First-principles data

| Crystal | Symmetry | Case | Theory | Result | observed |
|---|---|---|---|---|---|
| CoNi₃Al₄ | Pmmm | substitutional Au impurity at the Ni site (AuNi) (site 2 of 2), substitution level 1/12 | r²SCAN | unit-cell parameter b 4.064 angstrom; unit-cell edge length c 8.145 angstrom; average nearest-neighbor distance at the 8-coordinate dopant site 2.601 angstrom | - |
| CsGdCdSe₃ | Cmcm | - | r²SCAN | unit-cell parameter b 16.108 angstrom; unit-cell edge length c 11.238 angstrom | a = 4.278, b = 15.832, c = 11.155 Å (153 K, diffraction, on the paper's own axes) |